| Formula | Symmetry | Case | Functional | Result | experimental value |
|---|---|---|---|---|---|
| rutile SnO2 | P42/mnm | -2% biaxial strain in the (110) plane | mBEEF | volume 11.8 Å³ per atom | unstrained SnO2 (P42/mnm): volume = 11.91 Å³/atom (diffraction) |
| SrZrSi<sub>3</sub>O<sub>9</sub> | P-6c2, hexagonal | - | r2SCAN meta-GGA | static dielectric constant 8.6 | - |